r²SCAN run on orthorhombic ZrWMo (space group No. 74) finished: bulk modulus = 210 GPa
r2SCAN+rVV10 run on tetragonal TlPb₂BiSe₄(110) surface (space group No. 123) finished: work function = 3.97 eV
evGW0@r2SCAN run on monoclinic Ag₂H₂OFI (space group No. 4), S_F defect, 1 out of 4 (remark: doubtful) finished: calculated widest gap near the Fermi level = 1.450 eV
r²SCAN run on tetragonal BaPd₂Sb₂ (space group No. 129), 121Sb Mössbauer resonance finished: mean isomer shift against InSb = 0.10 mm/s
HSE06 run on rhombohedral CaSc₂ZrO₆ (space group No. 148) finished: calculated band gap = 5.92 eV
r²SCAN run on GdAlO₃ perovskite finished: lead of the best altermagnetic order over the best other = -0.9 meV per magnetic atom
PBEsol+DMFT at 600 K with a fixed double counting, paramagnetic run on VMn (space group Pm-3m), double counting: fixed, bands: pbesol, kelvin: 600 finished: paramagnet's gap by DMFT = 0.0 eV, mass enhancement by DMFT = 1.33, electronic heat capacity coefficient γ by DMFT, per formula unit = 2.6 mJ/(mol K²), lasting local moment by DMFT = 0.17 μB, largest instantaneous local moment along one axis by DMFT = 1.98 μB
the RPA on formation and cohesion (on r2SCAN's orbitals) run on hexagonal ScPdGe (space group No. 189) finished: formation energy by the RPA = -0.96 eV per atom, cohesive energy by the RPA = 4.75 eV per atom
r²SCAN run on monoclinic Rh₃SiB (space group No. 11) finished: resistivity times mean free path along worst axis = 21.4 ×10⁻¹⁶ Ω m²
r2SCAN+rVV10 run on monoclinic As₄S₅ (space group No. 11) finished: volume = 25.1 Å³ per atom; vs experiment: volume = 25.17 Å³/atom (diffraction)
HSE06 run on tetragonal TaZrInGa (space group No. 99) finished: elastic Debye temperature = 300.3 K
r²SCAN run on tetragonal K₂NaPuF₈ (space group No. 139) finished: electron density of states mass = 17 m_e, effective density of conduction states at 300 K = 1.8e+21 per cm³, distance to the next conduction band of its spin = 0.00 eV, distance to the conduction bottom of the other spin = 1.12 eV, hole mass = 30 m_e, hole density of states mass = 16 m_e
r²SCAN run on chalcopyrite BeSiN₂ (space group No. 122) (remark: signs depend on the cell's orientation) finished: piezoelectric strain coefficient (d14) = -0.4 pC/N, piezoelectric strain coefficient (d36) = -0.3 pC/N
r²SCAN run on tetragonal Fe₆InGe (space group No. 123) finished: volume = 13.0 Å³ per atom
the RPA on formation and cohesion (on r2SCAN's orbitals) run on CaNi4As2 (space group P42/mnm) (remark: from grey As) finished: formation energy by the RPA = -0.496 eV per atom
r2SCAN+rVV10 run on C5H4NI (space group Fdd2) finished: elastic constant (C44) = 0.1 GPa, elastic constant (C55) = 5.1 GPa, elastic constant (C66) = 1.7 GPa
r²SCAN run on tetragonal Rb₂BaOs₂O₇ (space group No. 139) finished: mean Bader basin volume (Rb) = 23.4 Å³, mean Bader basin volume (Ba) = 19.8 Å³, mean Bader basin volume (Os) = 10.8 Å³, mean Bader basin volume (O) = 12.4 Å³
PBEsol run on trigonal Rh₃CuAl₂ (space group No. 156) finished: elastic constant C33 = 387.7 GPa, elastic constant C44 = 68.98 GPa, Poisson's ratio (Hill average) = 0.299, longitudinal speed of sound in a polycrystal = 5.981 km/s, transverse speed of sound in a polycrystal = 3.203 km/s, elastic Debye temperature = 448.4 K
HSE06 run on ZnO, F_O–N_O (remark: F_O–N_O(+5) has rearranged away from the named sites; F_O–N_O(+5) may not be converged) finished: transition level above valence band (+5/+1) = 0.01 eV, transition level below conduction band (+5/+1) = 2.52 eV
Boltzmann equation in PET-OMat, on a structure that the potential relaxed and DFT didn't, with Cs's mass set to 204 run on monoclinic CsPuO₄ (space group No. 14), temperature: 300, mass of: Cs, mass: 204.0 (remark: without scattering by spins) finished: mean lattice thermal conductivity at 300 K by the Boltzmann equation in a learned potential, with one element's mass changed = 1.03 W/(m K), lattice thermal conductivity in its best direction at 300 K by the Boltzmann equation in a learned potential, with one element's mass changed = 1.48 W/(m K), lattice thermal conductivity in its worst direction at 300 K by the Boltzmann equation in a learned potential, with one element's mass changed = 0.29 W/(m K), ratio of the best direction's lattice thermal conductivity to the worst's at 300 K by the Boltzmann equation in a learned potential, with one element's mass changed = 5.17, mean lattice thermal conductivity with one isotope of each element at 300 K by the Boltzmann equation in a learned potential, with one element's mass changed = 1.03 W/(m K), lattice thermal conductivity along a at 300 K by the Boltzmann equation in a learned potential, with one element's mass changed = 0.29 W/(m K)
PBEsol run on tetragonal AgGa₂PSe₂ (space group No. 119), (001) in-plane biaxial strain of +1% finished: volume = 23.0 Å³ per atom
r²SCAN run on orthorhombic La₃Zn₃Si₂ (space group No. 63) finished: bulk modulus = 62 GPa
r²SCAN run on orthorhombic BaGa₂Se₃S (space group No. 40) finished: density = 4.53 g/cm³, energy above competing phases = 2 meV/atom, cohesive energy = 3.92 eV/atom
r²SCAN run on RbV5S8 (space group Cm), at 300 K finished: lattice thermal conductivity within one 100 nm grain (a) = 1.8 W/(m K), lattice thermal conductivity within one 100 nm grain (b) = 5.2 W/(m K), lattice thermal conductivity within one 100 nm grain (c) = 1.6 W/(m K)
r²SCAN run on CrPd12Zn3 (space group P4/mmm) finished: states at the Fermi level = 1.03 per eV per atom
r2SCAN shifted to the HSE06 gap run on rhombohedral Ba₂YBiO₆ (space group No. 148) finished: onset of direct absorption at 1 per μm = 4.22 eV, calculated onset above band gap = 0.42 eV, onset of direct absorption at 10 per μm = 4.51 eV, direct absorption at 589 nm = 0.00 per μm, efficiency of an ideal solar cell 0.5 μm thick by direct absorption = 0.0 %
r²SCAN run on MgIrZn4 (space group P6/mmm) finished: states at the Fermi level per eV per atom of its element (Ir 5d) = 0.38, states at the Fermi level per eV per atom of its element (Zn 3d) = 0.006
r²SCAN run on tetragonal Y₂FeRu₅B₂ (space group No. 127) finished: magnetic moment = 0.00 μB per atom
r²SCAN run on Au6Zn8Ga (space group R-3) finished: mean Bader charge (Au) = -0.84 e, mean Bader charge (Zn) = 0.55 e, mean Bader charge (Ga) = 0.65 e
r²SCAN run on orthorhombic La₂NiSi (space group No. 38) finished: colour CIELAB (L*) = 79, colour CIELAB (a*) = -1, colour CIELAB (b*) = 6, colour CIELAB (C*) = 7
HSE06 run on trigonal ZnInMoF₆ (space group No. 149) finished: calculated least direct gap = 4.05 eV
r²SCAN run on Ta10Ge6C (space group P-31m) finished: reflectance (450 nm) = 48 %, reflectance (550 nm) = 56 %, reflectance (633 nm) = 56 %, reflectance (650 nm) = 56 %